rVV10 predicts that triclinic C34H26 (P-1) (pressurized to 1.5 GPa) has a theoretical smallest valence-to-conduction band gap at the same k-point of 1.784 eV. HSE06 predicts that elpasolite Cs2NaBiF6 (Fm-3m) has an electronic part of the relative permittivity (εel) of 2.35, an index of refraction (n) of 1.53, a n_max − n_min of 0.000, a below-bandgap Fresnel reflectance of 0.044 and an αe of 14.2 Å³ per formula unit. r²SCAN predicts that SrCa6Ag2 (C2/m) has a cell volume per atom of 36.7 Å^3/atom. WC predicts that the (110) face of tetragonal hafnium telluride HfTe4 (P4/mcc) (9.2 Å slab) (remark: doubtful: the gap is so narrow that the bands may be crossed or inverted) has a theoretical electronic band gap of 0.05 eV. HSE06+SOC gives CdZnO2 (Pmn21) a relaxation-time-normalized electrical conductivity of the undoped crystal at 900 K of 0.0010 ×10¹⁸ per Ω m s. HSE06 gives CsCdCo2Br8 (R-3) a theoretical direct band gap of 0.23 eV. r2SCANh gives AgInS2 (R-3m) a theoretical electronic band gap of 1.01 eV. As measured, AgInS2 (I-42d) has a band gap of 1.86 eV (300 K, polarized electroreflectance). r2SCAN+rVV10 with HSE06 band edges predicts that I-43d Bi4Ge3O12(100) on Cm AlGa3N4(010) [wurtzite (11-20)] has a VBO (Bi4Ge3O12 relative to AlGa3N4) of -0.823 eV. PBEsol predicts that Ti3Mn (Immm) has a formation energy of -0.17 eV per atom. r2SCAN+SOC predicts that holes in the valence band of cotunnite-type ThS2 has a Seebeck coefficient S at T = 600 K and doping concentration 1e+18 cm⁻³ of 612 μV K⁻¹, a Seebeck coefficient S at T = 600 K and doping concentration 1e+19 cm⁻³ of 418 μV K⁻¹, a Seebeck coefficient S at T = 600 K and doping concentration 1e+20 cm⁻³ of 245 μV K⁻¹ and a Seebeck coefficient S at T = 600 K and doping concentration 1e+21 cm⁻³ of 114 μV K⁻¹. r²SCAN gives orthorhombic Ba-Pd-Au-In compound Ba2PdAuIn4 (Amm2) a theoretical Eg (with SOC) of 0.00 eV. PET-OMat-S (machine-learned potential) gives Sr4IrAg3 (R-3m) a stiffness matrix element C44 of 16.19 GPa, a ν (Hill average) of 0.297, an isotropic aggregate VP of 3.029 km/s, a transverse sound velocity vt of the polycrystalline aggregate of 1.629 km/s and a Debye temperature derived from elastic moduli of 177.6 K. r2SCAN+rVV10 gives cristobalite-like GeSe2 (I-42d) an energy above hull (E_hull) of 0.0 meV per atom, a cohesive energy Ec of 3.46 eV per atom and a volumetric mass density of 4.73 g/cc. Measurements on GeSe2 (orthorhombic) find a density of 4.345 g/cm³. Measurements on GeSe2 (phase not stated) find a cohesive energy of 3.14 eV per atom (heats of formation). r²SCAN predicts that tetragonal vanadium rhodium hydride VRhH (P4/mmm) has a hyperbolic spectral bandwidth Δ(ħω) of 0.00 eV and an average imaginary part of the interband relative permittivity (800–2500 nm) of 34. r²SCAN predicts that Ba3MgZn (Cmcm) has a hyperbolic spectral bandwidth Δ(ħω) of 0.00 eV and an average imaginary part of the interband relative permittivity (800–2500 nm) of 26. r²SCAN gives tetragonal GdAsO4 (P4/nbm) a volumetric mass density of 6.83 g/cc, a decomposition energy ΔEd (compound minus competing phases) of 45 meV per atom and a cohesive energy Ec of 5.57 eV per atom. SG4 predicts that hexagonal Ti-Co-Ir compound Ti3Co2Ir3 (P-62m) has a cell volume per atom of 13.5 Å^3/atom. r²SCAN predicts that monoclinic ordered In0.25Ga0.75P0.5Sb0.5 (Cc) has a cell volume per atom of 25.8 Å^3/atom. r2SCAN+rVV10 gives monoclinic lithium tin bromide Li2Sn3Br8 (C2/m) an energy above hull (E_hull) of 58 meV per atom, a cohesive energy Ec of 3.01 eV per atom, a volumetric mass density of 4.10 g/cc and a formation energy with SOC of -1.042 eV per atom. r²SCAN gives trigonal tungsten rhenium carbide WRe2C (P3m1) a G of 168 GPa and an E of 439 GPa. r²SCAN gives tetragonal ZrGeO4 (I4_1/a) a Zr-site Vzz of 1.23 ×10²¹ V/m², a ηQ(Zr) of 0.00, an absolute value of eQV_zz/h at the zirconium nucleus of 5.22 MHz, a highest Zr NQR frequency of 1.57 MHz, a Ge-site Vzz of 8.02 ×10²¹ V/m² and a ηQ(Ge) of 0.00. PBEsol predicts that rhombohedral ordered Sc0.6In0.2Al0.2N (R3m) has an electron band mass of 0.45 m_e. r²SCAN gives orthorhombic molybdenum aluminum boride MoAlB4 (Immm) a formation energy of -0.21 eV per atom. r²SCAN gives Cu4ZnFeGe2S8 (Amm2) a K0 of 83 GPa.